Simulation summary

## MnO₈Pd₂Zn₂ in C2/m
r²SCAN and HSE06 results
static dielectric constant ε_0: 12.9

## Bi₅HfLa₃ in P6₃/mcm, dilute Mn impurity
r²SCAN+rVV10 results
remark: it replaces Hf
enthalpy of solution at saturation: 0.30 eV
solute-induced volume change: -1.9 Å³ per solute atom
μ_solute: 4.3 μ_B

## Au, +0.75% (111) biaxial strain
HSEsol results
calculated band-gap energy: 0.00 eV
lab value: unstrained Au (Fm-3m): band gap 0 eV (a metal, no gap)

## monoclinic HfO2 in P21/c, C on O's site next to Ti on Hf's site
r²SCAN results
pairing energy for C_O•••• + Ti_Hf× → (C_O–Ti_Hf)•••• (energy released on pairing): 0.73 eV
pairing energy for C_O•• + Ti_Hf× → (C_O–Ti_Hf)•• (energy released on pairing): 1.48 eV
pairing energy for C_O′′ + Ti_Hf× → (C_O–Ti_Hf)′′ (energy released on pairing): 0.68 eV